{"compound": "Ti2MnFeIr2Al2", "space_group": "P-4m2, #115", "system": "in the Hf2MnFeIr2Al2 lattice", "method": "PBEsol", "net spin moment [μB per atom]": 0.12}
{"compound": "Y5SnSe4", "space_group": "I4/m, #87", "method": "r2SCAN+rVV10", "elastic stiffness C11 [GPa]": 171, "elastic stiffness C12 [GPa]": 41.8, "elastic stiffness C13 [GPa]": 20.9, "elastic stiffness C33 [GPa]": 193, "elastic stiffness C44 [GPa]": 26.9, "elastic stiffness C66 [GPa]": 47.2}
{"compound": "TaC(100) [Fm-3m] on a MgF2(110) [P42/mnm] substrate", "method": "r2SCAN+rVV10", "remark": "this method failed a lab check: work of separation", "interfacial work of separation [J/m²]": 0.84}
{"compound": "Ag3P11", "space_group": "Cm, #8", "system": "temp. 600 K", "method": "r2SCAN", "heat-carrier mean free path (median) [nm]": 44, "median v_g of heat-carrying phonons [km s⁻¹]": 2.6, "median relaxation time of heat-carrying phonons [ps]": 14}
{"compound": "CdCN2", "space_group": "R-3m", "method": "MACE-MPA-0 (machine-learned potential)", "formation energy from the elements [eV atom⁻¹]": -0.01}
{"compound": "CsRbMnCl4", "space_group": "P21/m, #11", "method": "r2SCAN+U+rVV10 shifted to the HSE06 gap", "zero-frequency electronic refractive index": 1.65, "high-frequency dielectric constant": 2.71, "index of refraction at 589 nm": 1.67, "birefringence Δn at long wavelengths": 0.011, "optical birefringence at 589 nm": 0.012, "Abbe no.": 44}
{"compound": "Ti3MnB4", "space_group": "Pmmm", "method": "r2SCAN + SOC", "MCA constant [MJ/m³]": 0.053, "magnetocrystalline anisotropy (MCA) [meV per magnetic atom]": 0.026}
{"compound": "Bi2OF4", "space_group": "C2/c", "system": "holes", "method": "HSE06 + SOC", "peak thermoelectric power factor per relaxation time at 300 K [×10¹⁰ W/(m K² s)]": 11, "peak thermoelectric power factor per relaxation time at 600 K [×10¹⁰ W/(m K² s)]": 16, "peak thermoelectric power factor per relaxation time at 900 K [×10¹⁰ W/(m K² s)]": 18}
{"compound": "V5Ni6Sn6", "space_group": "Cm", "system": "interstitial H", "method": "r2SCAN", "H–host binding energy for a single guest atom [eV]": -0.47, "excess volume of the cell with one added H atom over the pristine cell [Å^3]": 3.9, "change in total cell magnetisation on addition of one hydrogen atom [Bohr magnetons]": 0.99}
{"compound": "Y4SnSbN", "space_group": "Cmcm, #63", "method": "r2SCAN+rVV10", "tin site moment [Bohr magnetons]": -0.04, "antimony site moment [Bohr magnetons]": -0.03}
{"compound": "Ba3InRhO6", "space_group": "R-3c, #167", "method": "r2SCAN", "E above hull [meV/atom]": 0.0, "cohesive energy of the solid [eV atom⁻¹]": 5.13, "crystallographic density D_x [g/cm3]": 6.95}
{"compound": "P6422 TaSi2(10-10) on I41/amd Mo2N(101)", "method": "r2SCAN+rVV10", "interfacial work of separation [J/m²]": 5.24, "smallest cross-interface atomic separation [angstrom]": 2.15, "Φ(TaSi2) − Φ(Mo2N) [eV]": 0.21}
{"compound": "SnGe4Si", "space_group": "Imm2, #44", "system": "P = 4.5 GPa", "method": "GFN1-xTB (tight binding)", "remark": "without LO-TO splitting", "maximum zone-center phonon frequency (no LO-TO splitting) [1/cm]": 373}
{"compound": "AuSeO3", "space_group": "P-1, #2", "method": "r2SCAN + SOC", "remark": "The undoped crystal's own electrons and holes change the coefficient by 10 μV/K or more up to 10¹⁸ per cm³ at 900 K, and the second set's often at heavier doping and lower temperature too. Those values hang on the gap, and on giving electrons and holes the same relaxation time. r2SCAN usually makes a gap too narrow. HSE06 gives these bands a gap of 2.17 eV", "Seebeck coefficient at zero doping and T = 600 K [μV/K]": -99, "Seebeck coefficient at zero doping and T = 900 K [μV/K]": -55}
{"compound": "B13C2(01-12) [R-3m] on a Sr2B2O5(100) [P21/c] substrate", "method": "r2SCAN+rVV10", "remark": "this method failed a lab check: work of separation", "interfacial work of separation [J/m²]": 1.81}
{"compound": "trirutile manganese antimonate", "method": "r2SCAN", "largest atom-resolved magnetic moment [Bohr magnetons]": 4.08, "saturation magnetization [T]": 0.00, "Fermi-level spin polarization magnitude [%]": 0.00, "ferromagnetic stabilization energy relative to the lowest competing magnetic order [meV per magnetic atom]": -8, "measured": "MnSb2O6 (trigonal chiral P321): ordered moment = 4.6 μB (for Mn, 2.6 K, neutron powder diffraction); MnSb2O6 (trigonal chiral layered, P321): saturation moment per atom = 0.5444 μB (powder, in a saturating field, 2.4 K, pulsed-field magnetisation)"}
{"compound": "In7VSe20", "space_group": "P1, #1", "method": "r2SCAN+rVV10", "largest atom-resolved magnetic moment [Bohr magnetons]": 1.75, "saturation magnetization [T]": 0.00, "ferromagnetic stabilization energy relative to the lowest competing magnetic order [meV per magnetic atom]": -2}
{"compound": "BaMg2V2O8", "space_group": "R-3, #148", "system": "temp. 300 K", "method": "r2SCAN", "κ-weighted median phonon group velocity for transport along the least conductive direction [km s⁻¹]": 2.1, "median lifetime of heat-carrying phonons along the direction of lowest thermal conductivity [ps]": 9.2}
{"compound": "KCuInCl6", "space_group": "C2, #5", "method": "r2SCAN+rVV10", "hole effective mass at 13° from [10−1] [mₑ]": 4.1, "hole effective mass at 13° from [101] [mₑ]": 34}
{"compound": "PtSiS", "space_group": "P213, #198", "method": "r2SCAN", "principal EFG component V_zz at the Si site [×10²¹ V/m²]": 4.02, "EFG asymmetry parameter η at the Si site": 0.00, "principal EFG component V_zz at the S site [×10²¹ V/m²]": 0.98, "EFG asymmetry parameter η at the S site": 0.00, "magnitude of C_Q(S) [MHz]": 1.64, "highest nuclear quadrupole resonance frequency of sulfur [MHz]": 0.822}
{"compound": "Tl2CaF4", "space_group": "I4/mmm", "method": "PET-MAD-S 1.6 (machine-learned potential)", "formation energy from the elements [eV atom⁻¹]": -2.87}
{"compound": "MnCoNiTl", "space_group": "F-43m", "method": "PET-OMat-S (machine-learned potential)", "lowest optical phonon frequency at Γ (imaginary shown as negative) [1/cm]": 164.8}
{"compound": "amorphous Al67B33 oxynitride with 24% N", "method": "r2SCAN+rVV10", "remark": "a learned potential made the glass", "harmonic lattice specific heat C_V at 100 K [kJ/(kg K)]": 0.237, "harmonic lattice specific heat C_V at 150 K [kJ/(kg K)]": 0.410, "harmonic lattice specific heat C_V at 200 K [kJ/(kg K)]": 0.565, "harmonic lattice specific heat C_V at 250 K [kJ/(kg K)]": 0.698, "harmonic lattice specific heat C_V at 300 K [kJ/(kg K)]": 0.808, "harmonic lattice specific heat C_V at 400 K [kJ/(kg K)]": 0.970}
{"compound": "Hf6Zr3N", "space_group": "Cmc21, #36", "method": "r2SCAN", "shear modulus μ [GPa]": 67, "Young's modulus E [GPa]": 169}